DFT results

When AuSr2Te in Cmcm, #63 is calculated with r²SCAN+rVV10, the unscreened intraband plasma energy is 2.92 eV, the minimum unscreened ħω_p over polarizations is 0.81 eV, the energy of the lowest plasmon mode is 1.41 eV, the width Δ(ħω) of the transparency band above the plasmon is 0.00 eV, the α_s (opaque sample) is 67 % and the T_lum (film thickness 10 nm) is 65 %.
When Mn11V14C10 in I4/m, #87 is calculated with r2SCAN, the volume per atom is 11.0 Å³ per atom.
When SnMgTeO6 in P-31c, #163 (at 300 K) is calculated with r2SCAN, the frequency below which phonons contribute 50% of κ_L in 100 nm grains is 117 1/cm and the frequency below which phonons contribute 90% of κ_L in 100 nm grains is 262 1/cm.
When NiRhNbO6 in P42nm is calculated with r²SCAN+U and HSE06 (remark: signs depend on the cell's orientation), the piezoelectric charge constant (d15) is -2.3 pC/N, the piezoelectric charge constant (d31) is 8.1 pC/N and the piezoelectric charge constant (d33) is -10.1 pC/N.
When MoCu2Se4 in I-42m, #121 is calculated with r²SCAN+rVV10, the vibrational free energy at 50 K is 30 meV atom⁻¹, the vibrational free energy at 100 K is 26 meV atom⁻¹, the vibrational free energy at 200 K is 4 meV atom⁻¹, the vibrational free energy at 298 K is -27 meV atom⁻¹, the vibrational free energy at 600 K is -167 meV atom⁻¹ and the vibrational free energy at 1000 K is -413 meV atom⁻¹.
We ran r²SCAN+U on NaMoSi2O6 in C2/c and found that its calculated min. direct gap is 3.71 eV.
We ran r2SCAN on Al2Ir2Mg in P4/mbm, #127 and found that its avg. Bader vol. (Mg) is 5.8 Å^3, its avg. Bader vol. (Ir) is 29.1 Å^3 and its avg. Bader vol. (Al) is 5.2 Å^3.
When ordered AlP0.8As0.2 in I-4m2, #119 is calculated with PBEsol (remark: without LO-TO splitting), the highest phonon wavenumber at q = 0 (without LO–TO splitting) is 466 1/cm.
We ran HSE06 on W2ZnSrNa8N8 in C2, #5 and found that its calculated energy band gap is 2.63 eV.
When a (100)-oriented surface of AlGa3La in I4mm, #107 (6.7 Å film) is calculated with LDA (remark: doubtful: it includes the strain energy of another functional's geometry), the γ_surf is 0.87 J m⁻².
We ran HSE06 on SmSI-type hafnium chloronitride and found that its calculated min. direct gap is 3.64 eV, its calculated energy gap including spin-orbit interaction is 3.19 eV and its calculated smallest direct gap including spin–orbit coupling (SOC) is 3.62 eV. Experimentally, it has a smallest direct gap of 4.0 eV (powder, optical spectroscopy) and a band gap of 3.5 eV (β, indirect, approximate).
When ordered CoPtGe0.5Si0.5 in P4mm, #99 is calculated with r²SCAN + SOC, the m_orb(Ge) for M ∥ c is 0.001 Bohr magnetons and the μ_orb of Co (spins ∥ a) is 0.047 Bohr magnetons.
When PdCs2F3Br in Amm2, #38 (-0.75% biaxial strain in the (001) plane) is calculated with r2SCAN, the elastic strain energy is 0.453 meV atom⁻¹ and the mean in-plane stress σ_∥ (positive = tensile) is -0.268 GPa.
We ran r2SCAN on Ga3CuYb in C2/m, #12 and found that its lightness (L*) is 80, its a* is -3, its b* value is 4 and its CIE 1976 a,b chroma is 5.
When ordered In0.2Ga0.8P0.4As0.6 in Imm2, #44 is calculated with HSE06, the calculated energy band gap is 1.35 eV.
We ran r2SCAN on Sr2Ag4AlSn3 in P-4m2 and found that its reflectance at 450 nm is 42 %, its reflectance at 550 nm is 50 %, its reflectance at 633 nm is 65 % and its reflectance at 650 nm is 66 %.
We ran HSE06 + SOC on hole carriers in ordered Mg0.75Hg0.25Te in P-43m, #215 and found that its S (300 K, doping 1e+18 cm⁻³) is 517 uV/K, its S (300 K, doping 1e+19 cm⁻³) is 321 uV/K, its S (300 K, doping 1e+20 cm⁻³) is 143 uV/K and its S (300 K, doping 1e+21 cm⁻³) is 43 uV/K.
When the (100) surface of CaNiP2O7 in P-1 (ending in O over O) is calculated with r²SCAN+U, the calculated surface gap is 3.35 eV.
When hexagonal trisodium antimonide is calculated with MS2, the volume per atom is 29.0 Å³ per atom. In experiments on Na3Sb (P63/mmc), the volume is 29.48 Å³/atom (diffraction).
We ran r²SCAN with HSE06 band edges on Sr5Ge3 on a Ge(110) substrate and found that its n-type Schottky barrier height is 0.557 eV and its p-type Schottky barrier height is 0.0955 eV.
When CoMgF6 in R-3, #148 is calculated with r²SCAN+U, the bulk modulus B_0 is 41 GPa.
When PtRhCo6 in P-6m2, #187 is calculated with PBEsol+DMFT at 600 K with a fixed double counting, the minimum of the magnetic-ion character at the VBM and at the CBM (DMFT, 0 if gapless or if the gap is set by a wide band) is 0.00 %.
We ran r2SCAN on Ni4TiMg3 in P4/mmm, #123 and found that its calculated energy band gap is 0.00 eV.
We ran r²SCAN+rVV10 on Bi3Sn2Ca2 in C2/m, #12 and found that its E_f is -0.47 eV atom⁻¹.
When tantalum(IV) oxide in Pbca, #61 is calculated with r2SCAN (remark: may be too low, without LO-TO splitting), the max. phonon frequency is 790 1/cm.
When C8H10P2 in P2_1/c, #14 is calculated with M06-SX, the calculated energy band gap is 4.86 eV.
When TaU3C4 in P2/c, #13 is calculated with r2SCAN, the net magnetization is 0.31 μ_B/atom.
When Ga4HgP4Se in R3m, #160 is calculated with r2SCAN (remark: doubtful), the mean phonon thermal conductivity κ_ph at a temperature of 300 K is 4.480 W/m-K, the phonon thermal conductivity along the c-axis at room temperature is 1.232 W/m-K and the average lattice thermal conductivity of the isotopically pure crystal at room temperature is 4.606 W/m-K.
When P incorporated on the Si sublattice in AgBa2Si3 in Fddd, #70 (site 16f at 0.12 0.47 0.12, in the growth that favours it most) is calculated with r²SCAN with HSE06 band edges, the formation energy at the VBM for charge state +1 is 0.29 eV and the formation energy at the VBM for charge state 0 is 0.45 eV.
When Ga4V2Ca in I4/mmm, #139 is calculated with PET-OMAD-S (machine-learned potential), the min. optical phonon freq. at Γ (imag. as negative) is 115.9 1/cm.
We ran r²SCAN+rVV10 on ordered SnSe1.5S0.5 in Pm, #6 and found that its electric field gradient V_zz at S is -5.82 ×10²¹ V/m², its EFG asymmetry parameter η at the S site is 0.15, its modulus of the sulfur nuclear quadrupole coupling e²Qq/h is 9.76 MHz and its highest-frequency S NQR line is 4.90 MHz.
When DyPtIn in P-62m is calculated with r2SCAN, the ε_2^inter(0.5 eV) is 36, the ε_2^inter(0.75 eV) is 26, the ε_2^inter(1 eV) is 23, the ε_2^inter(1.25 eV) is 19, the ε_2^inter(1.5 eV) is 19 and the ε_2^inter(2 eV) is 18.